| crystal | symmetry | case | measured | theory | result |
|---|---|---|---|---|---|
| Cd4 S3 Te1 | Cmmm | - | - | PET-MAD-S 1.6 (machine-learned potential) | Hill shear modulus 30.79 GPa; Hill Young's modulus E<sub>H</sub> 80.62 GPa; ν<sub>H</sub> 0.309; longitudinal sound velocity v<sub>l</sub> (polycrystalline) 4.200 km/s; aggregate shear-wave velocity V<sub>S</sub> 2.207 km/s; θ<sub>D</sub> from elastic constants 261.8 K |
| SrFePoO6 | C2 | - | - | HSE06 | computed minimum vertical gap between the valence and conduction bands 1.98 eV; computed fundamental gap including spin–orbit effects 1.88 eV |
| IrPt2Al3 | Cmmm | on the lattice of IrCu2Al3 | - | HSE06 | computed band-gap energy 0.00 eV |
| L12 TiAl<sub>3</sub> | Pm-3m | - | - | HSEsol | volume 15.2 A^3/atom |
| Ir1 Nb1 | P4/mmm | -1% uniaxial deformation along [100] | unstrained Ir1 Nb1 (P4/mmm): volume = 15.66 Å³/atom (diffraction) | OFR2 | volume 15.6 A^3/atom |
| Cu1 Ga2 La1 Ni1 | P4/nmm | - | - | r2SCAN | formation enthalpy -0.52 eV per atom |
| Ag2 Au1 Bi4 | C2/m | with the lattice vectors of AuAg<sub>2</sub>Sn<sub>4</sub> | - | PBEsol | nearest-neighbor distance averaged over all atoms 2.833 angstrom; average distance from the Bi site to its first coordination shell 2.977 angstrom |
| Sc2 Se6 Sn1 Tl2 | C2/m | - | - | r2SCAN+rVV10 | volume 27.8 A^3/atom |